Calculated properties

1. V₄SiO₉ (Pc): r2SCAN+U shear modulus 66 GPa, Young's modulus 168 GPa
2. BiCuPtS2 (Cmc21): r²SCAN shear modulus 35 GPa, Young's modulus 94 GPa
3. γ-Ca₂SiO₄: r²SCAN shear modulus 53 GPa, Young's modulus 135 GPa [experimental value: Ca2SiO4 (phase not stated): Young's modulus = 140 GPa]
4. MgPt₆In (P4/mmm): r²SCAN shear modulus 77.7 GPa, Young's modulus 208 GPa, Poisson ratio 0.34, density 17.4 g/cm³, hydrostatic bulk modulus 213 GPa, universal anisotropy index 0.44
5. MgCo₂IrC (P4/mmm): r²SCAN shear modulus 102 GPa, Young's modulus 258 GPa, Poisson ratio 0.27, density 9.70 g/cm³, hydrostatic bulk modulus 186 GPa, universal anisotropy index 0.56
6. NiRu₂Ga₃ (Cmmm): r²SCAN shear modulus 99.0 GPa, Young's modulus 256 GPa, Poisson ratio 0.29, density 9.98 g/cm³, hydrostatic bulk modulus 206 GPa, universal anisotropy index 0.07
7. Ag₂In₈Ga (C2/m): r²SCAN shear modulus 9.2 GPa, Young's modulus 26.0 GPa, Poisson ratio 0.41, density 7.42 g/cm³, hydrostatic bulk modulus 45.8 GPa, universal anisotropy index 2.5
8. HfGa₄C₄ (P-3m1): r²SCAN shear modulus 119 GPa, Young's modulus 288 GPa
9. 2H-WSe₂: r2SCAN+rVV10 shear modulus 38.1 GPa, Young's modulus 92.0 GPa, Poisson ratio 0.21, density 9.15 g/cm³, hydrostatic bulk modulus 39.6 GPa, universal anisotropy index 4.5 [experimental value: density = 9.2 g/cm³ (hexagonal, 298 K), bulk modulus = 72 GPa; WSe2 (P63/mmc): Young's modulus = 258.6 GPa (monolayer)]
10. LaMgGa₄ (P6/mmm): r²SCAN shear modulus 34.4 GPa, Young's modulus 88.3 GPa, Poisson ratio 0.28, density 5.99 g/cm³, hydrostatic bulk modulus 68.1 GPa, universal anisotropy index 1.8
11. Al2S3 (Cmc21): r2SCAN+rVV10 shear modulus 25.7 GPa, Young's modulus 64.8 GPa, Poisson ratio 0.26, density 2.55 g/cm³, hydrostatic bulk modulus 35.2 GPa, universal anisotropy index 4.5 [experimental value: Al2S3 (wurtzite, P63mc): density = 2.55 g/cm³]
12. K₂TeSe₃ (P2₁/c): r²SCAN shear modulus 6 GPa, Young's modulus 14 GPa
13. BaB₁₂H₁₂ (P31c): r²SCAN shear modulus 9.1 GPa, Young's modulus 23.3 GPa, Poisson ratio 0.29, density 1.71 g/cm³, hydrostatic bulk modulus 18.4 GPa, universal anisotropy index 0.11
14. TiO (P-62m): r²SCAN shear modulus 145 GPa, Young's modulus 360 GPa
15. Ac6OsO12 (R-3): r²SCAN shear modulus 45 GPa, Young's modulus 120 GPa
16. Bi₂Se₃ (P-3m1): r2SCAN+rVV10 shear modulus 16.2 GPa, Young's modulus 41.8 GPa, Poisson ratio 0.29, density 7.36 g/cm³, hydrostatic bulk modulus 30.9 GPa, universal anisotropy index 1.2 [experimental value: Bi2Se3 (R-3m): Young's modulus = 70 GPa (film, on c-plane sapphire, approximate, Berkovich nanoindentation), density = 7.7 g/cm³ (293 K), bulk modulus = 32.9 GPa (powder, equation-of-state fit)]
17. Mn₂Ge (P6₃/mmc): r²SCAN shear modulus 45 GPa, Young's modulus 115 GPa
18. ScMg₃Pt₁₂ (P4/mmm): r²SCAN shear modulus 90.1 GPa, Young's modulus 236 GPa, Poisson ratio 0.31, density 16.7 g/cm³, hydrostatic bulk modulus 209 GPa, universal anisotropy index 0.43
19. TiNb3O6 (R-3): r2SCAN+U shear modulus 79.1 GPa, Young's modulus 204 GPa, Poisson ratio 0.29, density 5.36 g/cm³, hydrostatic bulk modulus 164 GPa, universal anisotropy index 0.72
20. ScCo₃Ru₃P₄ (P-6m2): r²SCAN shear modulus 115 GPa, Young's modulus 296 GPa, Poisson ratio 0.29, density 7.82 g/cm³, hydrostatic bulk modulus 230 GPa, universal anisotropy index 0.01
21. Sb3AsO6 (P21): r2SCAN+rVV10 shear modulus 26 GPa, Young's modulus 60 GPa
22. Y₃SiSe₂ (Immm): r²SCAN shear modulus 51.4 GPa, Young's modulus 126 GPa, Poisson ratio 0.23, density 5.12 g/cm³, hydrostatic bulk modulus 76.2 GPa, universal anisotropy index 0.66
23. Sc2TiIr5B2 (P4/mbm): r²SCAN shear modulus 135 GPa, Young's modulus 344 GPa
24. Mn₃Pd₁₂Sb (P4/mmm): r²SCAN shear modulus 56.3 GPa, Young's modulus 151 GPa, Poisson ratio 0.35, density 10.7 g/cm³, hydrostatic bulk modulus 163 GPa, universal anisotropy index 0.89
25. La2Pd2Pb (P4/mbm): r²SCAN shear modulus 28.7 GPa, Young's modulus 76.4 GPa, Poisson ratio 0.33, density 9.16 g/cm³, hydrostatic bulk modulus 76.1 GPa, universal anisotropy index 0.08
26. InCrF3 (C2/m): r2SCAN+U+rVV10 shear modulus 13.2 GPa, Young's modulus 34.4 GPa, Poisson ratio 0.31, density 4.85 g/cm³, hydrostatic bulk modulus 26.2 GPa, universal anisotropy index 3.8
27. Mn₂RhPt (I4/mmm): r²SCAN shear modulus 84 GPa, Young's modulus 214 GPa
28. Hf₃TaN (Pm-3m): r²SCAN shear modulus 102 GPa, Young's modulus 257 GPa, Poisson ratio 0.26, density 13.9 g/cm³, hydrostatic bulk modulus 176 GPa, universal anisotropy index 0.23
29. RhAsS (P213): r²SCAN shear modulus 102 GPa, Young's modulus 252 GPa, Poisson ratio 0.23, density 7.12 g/cm³, hydrostatic bulk modulus 155 GPa, universal anisotropy index 0.30 [experimental value: RhAsS (pyrite-type derivative): density = 7.22 g/cm³ (298 K, X-ray density)]
30. BiFeO₄ (I4₁md): r²SCAN shear modulus 72 GPa, Young's modulus 188 GPa
31. La₈Ge₅S (I-4): r²SCAN shear modulus 26 GPa, Young's modulus 67 GPa
32. ZnCoFe₄O₈ (R3m): r2SCAN+U shear modulus 73 GPa, Young's modulus 193 GPa [experimental value: Co0.5Zn0.5Fe2O4 (alloy, Fd-3m): Young's modulus = 164 GPa (polycrystal, sintered, measured density 5.19 g/cm3)]